First-principles data

γ-ammonium bromide was studied in hybrid DFT (HSE06), where its calculated lowest direct bandgap equals 5.59 eV. K6Ni5Mn6O23 [P1] was studied in r2SCAN+U, where its calculated lowest direct bandgap equals 0.93 eV. CaPb$_3$Cl$_4$F$_4$ [P4mm] was studied in hybrid DFT (HSE06), where its calculated lowest direct bandgap equals 4.93 eV. Within hybrid DFT (HSE06), NaTlCl$_4$ [P2$_1$/c] is found to have a calculated lowest direct bandgap of 2.97 eV. Ag$_2$BeCl$_4$ [I$\bar{4}$2m] was studied in hybrid DFT (HSE06), where its calculated lowest direct bandgap equals 4.26 eV. CsCu$_2$I$_3$ [Cmcm] was studied in HSEsol, where its calculated lowest direct bandgap equals 3.48 eV, its ρ$_{calc}$ equals 5.04 g/cm³ and its formation energy with respect to competing phases equals -9 meV atom⁻¹. In the lab, it shows a density of 5.01 g/cm³ (single crystal). ErSeI [Pmmn] was studied in hybrid DFT (HSE06) (remark: 4f levels left out), where its calculated lowest direct bandgap equals 2.88 eV. NaTaS$_3$ [Cmcm] was studied in DFT (r2SCAN), where its calculated lowest direct bandgap equals 0.08 eV. CaMoO$_3$ [Pnma] was studied in r2SCAN+U, where its calculated lowest direct bandgap equals 1.29 eV. Within DFT (r2SCAN), Lu2CuRuO6 [P21/m] is found to have a calculated lowest direct bandgap of 0.44 eV. Within hybrid DFT (HSE06), xenotime yttrium phosphate [I4$_1$/amd] is found to have a calculated lowest direct bandgap of 8.04 eV. In the lab, it shows an optical gap of 8.55 eV (powder, 7 K, exciton peak in VUV luminescence excitation spectrum). Sr2InTaO6 [R-3] was studied in hybrid DFT (HSE06), where its calculated lowest direct bandgap equals 6.04 eV. Measurements on Sr2InTaO6 (P21/c) find a band gap of 3.84 eV (powder, diffuse reflectance). Within hybrid DFT (HSE06), TlCuS [Pnma] is found to have a calculated lowest direct bandgap of 1.52 eV and a calculated E$_g$ (with SOC) of 1.20 eV. Within hybrid DFT (HSE06), IrSiAs [Pmn2$_1$] is found to have a calculated lowest direct bandgap of 0.85 eV. Within hybrid DFT (HSE06), Rb2PdTe2 [Immm] is found to have a calculated lowest direct bandgap of 1.81 eV. Within hybrid DFT (HSE06), Rb$_3$Lu$_2$InO$_6$ [C2/m] is found to have a calculated lowest direct bandgap of 4.54 eV, a ρ$_{calc}$ of 7.02 g/cm³ and a formation energy with respect to competing phases of 18 meV atom⁻¹. Within hybrid DFT (HSE06), half-Heusler YPdSb [F-43m] is found to have a calculated lowest direct bandgap of 1.35 eV. Within hybrid DFT (HSE06), Ga$_4$SiTe$_4$ [I$\bar{4}$] is found to have a calculated lowest direct bandgap of 1.93 eV. Within hybrid DFT (HSE06), K$_3$BeF$_5$ [I4/mcm] is found to have a calculated lowest direct bandgap of 8.78 eV. In$_3$AsS$_3$ [Amm2] was studied in hybrid DFT (HSE06), where its calculated lowest direct bandgap equals 1.51 eV. Within hybrid DFT (HSE06), CuInSnSe$_4$ [I$\bar{4}$] is found to have a calculated lowest direct bandgap of 1.27 eV. Within hybrid DFT (HSE06), AsBr3Cl2 [P63/mmc, no. 194] is found to have a calculated lowest direct bandgap of 1.45 eV. Within hybrid DFT (HSE06), AuC$_4$N$_3$ [P2$_1$/m] is found to have a calculated lowest direct bandgap of 3.50 eV. RbTbS$_2$ [R$\bar{3}$m] was studied in hybrid DFT (HSE06) (remark: 4f levels left out), where its calculated lowest direct bandgap equals 3.79 eV. lead iron tantalate [C2/m] was studied in r2SCAN+U, where its calculated lowest direct bandgap equals 2.79 eV. Within hybrid DFT (HSE06), LiCu$_2$NbS$_4$ [P$\bar{4}$2m] is found to have a calculated lowest direct bandgap of 2.76 eV. barium zincate [P3$_1$21] was studied in hybrid DFT (HSE06), where its calculated lowest direct bandgap equals 3.96 eV. Within hybrid DFT (HSE06), LiRaAs [P63/mmc] is found to have a calculated lowest direct bandgap of 1.30 eV. Within hybrid DFT (HSE06), Cs2TiF6 [Fm-3m] is found to have a calculated lowest direct bandgap of 7.43 eV, a ρ$_{calc}$ of 3.66 g/cm³ and a formation energy with respect to competing phases of -44 meV atom⁻¹. In experiments on Cs2TiF6 (P-3m1), the density is 4.1 g/cm³. Within DFT (r2SCAN), NaCu$_2$NbS$_4$ [Ama2] is found to have a calculated lowest direct bandgap of 1.94 eV. Within hybrid DFT (HSE06), KBi2CdO6 [P-1] is found to have a calculated lowest direct bandgap of 1.98 eV. sodium aluminum fluoride [P$\bar{3}$1c] was studied in r2SCAN+rVV10, where its calculated lowest direct bandgap equals 7.74 eV.